HSE06 gives ordered Al0.25In0.75Se (space group Pm-3m) (constrained to the AlIn3Te4 lattice) a density of states within about 0.2 eV of the Fermi level of 0.502 states/eV per atom.

LDA predicts that Co1 Si1 (space group Pnma) ((001) biaxial strain, ε = +1.2%) has a density of states within about 0.2 eV of the Fermi level of 0.646 states/eV per atom.

r2SCAN+rVV10 predicts that Ca1 Co2 Si2 (space group I4/mmm) (+3% strain applied along the [110] axis) has a density of states within about 0.2 eV of the Fermi level of 0.411 states/eV per atom, an energy relative to the unstrained cell of 9.924 meV/atom and a uniaxial stress, positive in tension of 7.162 GPa.

HISS predicts that Fe5Pd (space group P-3m1) (remark: doubtful: the average over energy may be far from the value at the Fermi level itself, and can even change the other way) has a density of states within about 0.2 eV of the Fermi level of 0.343 states/eV per atom and a spin polarisation near the Fermi level of -43.46 %.

PBEsol gives FeSn2 (space group I4/mcm) (+3% shear strain between [100] and [001]) a density of states within about 0.2 eV of the Fermi level of 0.539 states/eV per atom, a spin polarisation near the Fermi level of -24.84 %, a largest spin moment on one atom of 1.569 μB, an energy relative to the unstrained cell of 2.928 meV/atom and a shear stress of 1.701 GPa. As measured, unstrained FeSn2 (I4/mcm) has an ordered moment of 1.7 μB (for Fe, 5 K, magnetic structure in MAGNDATA).

r2SCAN predicts that InTa3Bi5 (space group P6/mmm) (-3% biaxial strain in the (10-10) plane, other dimensions held) has a density of states within about 0.2 eV of the Fermi level of 0.487 states/eV per atom, an energy relative to the unstrained cell of 19.10 meV/atom and a mean in-plane stress, positive in tension of -3.844 GPa.

PBEsol gives the (100) surface of CrFe3Ir4 (space group I4/mmm) (5.6 Å film) (remark: doubtful) a density of states within about 0.2 eV of the Fermi level of 1.202 states/eV per atom, a spin polarisation near the Fermi level of -0.23 % and a largest spin moment on one atom of 2.761 μB.

r2SCAN predicts that Mn2AlB2 MAB phase (-2% strain applied along the [001] axis) has a density of states within about 0.2 eV of the Fermi level of 0.310 states/eV per atom, a spin polarisation near the Fermi level of 46.17 %, a largest spin moment on one atom of 0.514 μB, an energy relative to the unstrained cell of 5.699 meV/atom and a uniaxial stress, positive in tension of -10.50 GPa. As measured, unstrained Mn2AlB2 (Cmmm) has an ordered moment of 0.71 μB (for Mn, 1.6 K, neutron powder diffraction).

r2SCAN predicts that Ga2 Ir1 Sc1 (space group Cmcm) (+1.5% strain applied along the [010] axis) has a density of states within about 0.2 eV of the Fermi level of 0.566 states/eV per atom, an energy relative to the unstrained cell of 1.719 meV/atom and a uniaxial stress, positive in tension of 2.040 GPa.

HSE06 predicts that Cu1 Mn1 Zn6 (space group P4/mmm) ((001) biaxial strain, ε = -1%) has a density of states within about 0.2 eV of the Fermi level of 0.230 states/eV per atom, a spin polarisation near the Fermi level of -14.55 %, a largest spin moment on one atom of 4.178 μB and a mean in-plane stress, positive in tension of -0.613 GPa.

HSE06 predicts that VPt3 (space group Pm-3m) has a density of states within about 0.2 eV of the Fermi level of 0.456 states/eV per atom, a spin polarisation near the Fermi level of 51.26 %, a shear modulus (Hill average) of 106.7 GPa, a Young's modulus (Hill average) of 278.7 GPa, an elastic constant C11 of 339.4 GPa and an elastic constant C12 of 189.6 GPa.

PBEsol gives Ca4 Cl1 F1 N4 (space group C2) a density of states within about 0.2 eV of the Fermi level of 0.339 states/eV per atom.

r2SCAN gives In2 Zn1 (space group Cmmm) a density of states within about 0.2 eV of the Fermi level of 0.392 states/eV per atom, a Drude plasma energy (mean over directions) of 10.47 eV and a resistivity times mean free path, ρλ (mean over directions) of 7.040 10⁻¹⁶ Ω m².

vdW-DF-cx gives BaCo2Sn2 (space group I4/mmm) (on the lattice of BaIr2Sn2) a density of states within about 0.2 eV of the Fermi level of 0.812 states/eV per atom, a spin polarisation near the Fermi level of 24.80 % and a largest spin moment on one atom of 0.305 μB.

HSE06 gives In3AsSb2 (space group Cm) (+1.6% uniaxial strain along [010], other dimensions held) a density of states within about 0.2 eV of the Fermi level of 0.335 states/eV per atom.

PBEsol gives Au2 B1 Co1 Mg1 (space group P4/mmm) (constrained to the MgCoCu2B lattice) a density of states within about 0.2 eV of the Fermi level of 0.537 states/eV per atom, a spin polarisation near the Fermi level of -35.64 % and a largest spin moment on one atom of 0.501 μB.

rMGGAC gives Cr1 Pt3 (space group Pm-3m) (constrained to the CrAu3 lattice) a density of states within about 0.2 eV of the Fermi level of 1.587 states/eV per atom, a mean Fermi velocity of 2.787 10⁵ m/s, a spin polarisation near the Fermi level of 43.45 % and a largest spin moment on one atom of 3.581 μB. Experimentally, unstrained Cr1 Pt3 (Pm-3m) has an ordered moment of 2.88 μB (for Cr, polarized neutron diffraction).

r2SCAN+rVV10 predicts that C1 Mg1 Mn2 (space group R3m) has a density of states within about 0.2 eV of the Fermi level of 0.357 states/eV per atom, a mean Fermi velocity of 3.273 10⁵ m/s, a spin polarisation near the Fermi level of -46.11 % and a largest spin moment on one atom of 2.592 μB.

HISS predicts that Ag1 Ge1 Ti6 (space group P-6m2) (remark: doubtful: the average over energy may be far from the value at the Fermi level itself, and can even change the other way) has a density of states within about 0.2 eV of the Fermi level of 0.637 states/eV per atom.

r2SCAN+SOC predicts that Ba1 Sn1 Zn2 (space group R-3m) has a density of states within about 0.2 eV of the Fermi level of 0.635 states/eV per atom and a mean Fermi velocity of 4.858 10⁵ m/s.

r2SCAN predicts that the (101) surface of Ru5 Ta1 Ti4 (space group P4/mmm) (12.0 Å thick) (remark: doubtful) has a density of states within about 0.2 eV of the Fermi level of 0.540 states/eV per atom.

PBEsol gives Zr3TiV2Ge4 (space group Amm2) a density of states within about 0.2 eV of the Fermi level of 0.618 states/eV per atom.

r2SCAN+D3(BJ) predicts that Hf1 S2 Sn1 Te2 (space group P-3m1) ((0001) in-plane biaxial strain of +2%, no out-of-plane cell relaxation) has a density of states within about 0.2 eV of the Fermi level of 0.155 states/eV per atom and a mean in-plane stress, positive in tension of 2.275 GPa.

vdW-DF2 predicts that C3 Hf5 Ta1 V1 (space group P3m1) (at 1.5 GPa) has a density of states within about 0.2 eV of the Fermi level of 0.632 states/eV per atom, a spin polarisation near the Fermi level of -6.92 % and a largest spin moment on one atom of 0.922 μB.